PET-OMAD-S (machine-learned potential) gives yttrium nickel borocarbide (I4/mmm) an elastic stiffness c44 of 67.24 GPa, a Voigt-Reuss-Hill Poisson ratio ν_VRH of 0.300, a longitudinal sound speed in the polycrystalline material of 7.000 km s⁻¹, a transverse sound velocity vt of the polycrystalline aggregate of 3.743 km s⁻¹ and a θD^el of 567.4 K. In experiments on YNi2B2C (I4/mmm), the C44 is 64.4 GPa (single crystal, 300 K, resonant ultrasound spectroscopy) and the Debye temperature is 501 K (single crystal, 77 K, from elastic constants, from ultrasonic single-crystal elastic constants).
PBE gives Mg6NiGa2 (P-62m) a formation energy from the elements of -0.15 eV per atom.
r2SCAN gives barium dioxide (P63/mmc) a calculated density of 4.81 g/cm3, an energy above the lowest-energy combination of other phases of 248 meV atom⁻¹ and an E_coh of 4.41 eV per atom. Experimentally, BaO2 (tetragonal, I4/mmm) has a density of 5.43 g/cm³.
r2SCAN+U+rVV10 gives TlW2Cl7 (P42/mmc) a formation energy from the elements of -1.04 eV per atom.
r2SCAN predicts that HfPtGa (P63/mmc) has a calculated density of 14.51 g/cm3, an E_coh of 5.91 eV per atom and an electronic DOS g(EF) of 0.489 per eV per atom.
r2SCAN predicts that zinc-blende ZnO (uniaxial strain ε = -1.2% along [110]) has a me* of 0.18 m₀. Measurements on unstrained ZnO (wurtzite, P63mc) find an electron mass of 0.24 m_e.
r2SCAN+rVV10 gives NaPt2Se3 (R-3m) a formation energy from the elements of -0.63 eV per atom.
r2SCAN+rVV10 gives RbMg4Bi2Te (P4/mmm) a theoretical VBM–CBM gap of 0.00 eV.
HSEsol gives Li5CuTe3 (P3m1) an average volume per atom of 21.2 Å³ per atom.
r2SCAN+SOC predicts that HfNbC (R3m) has a density of states within about 0.2 eV of the Fermi energy of 0.624 states/eV per atom and an average band velocity magnitude at EF of 4.038 10⁵ m/s.
r2SCAN+rVV10 gives BiCuHgSe3 (Pc) an average volume per atom of 25.0 Å³ per atom.
revPBE+D3(BJ) predicts that a nanosheet of carbon has a lowest zone-center optical phonon frequency (negative if imaginary) of 861.8 cm⁻¹.
r2SCAN predicts that KO3Br (R3m) (at 3 GPa) has a lattice parameter along the a axis of 5.835 Å, a calculated density of 3.642 g/cm3, a mean nearest-neighbour distance of 1.908 Å, a shortest K nearest-neighbour distance of 2.852 Å, a d_max from K to its first coordination shell of 2.952 Å and a volumetric change of -9.280 %. When KO3Br (R3m) at ambient pressure is measured, a = 6.014, c = 8.156 Å and the density is 3270 kg/m³, or 3.27 g/cm³ (291 K).
PBEsol+DMFT at 600 K with a fixed double counting, paramagnetic predicts that Na2Ti2Sb2O (I4/mmm) has a DMFT bandgap Eg in the PM phase of 0.0 eV, an effective mass enhancement from dynamical mean-field theory of 1.5, a Sommerfeld coefficient γ per formula unit from DMFT of 15.3 mJ/(mol K²), a maximum DMFT instantaneous local moment √⟨m_z²⟩ of 1.55 μ_B and a DMFT long-time local moment along one axis in the paramagnetic state, maximum over sites of 0.4 μ_B.
r2SCAN predicts that Hf4CN3 (Pm-3m) (remark: doubtful) has a density of states within about 0.4 eV of the Fermi energy of 0.248 states/eV per atom.
r2SCAN gives ThSbTe (I4/mmm) a magnetic moment of 0.00 μ_B/atom.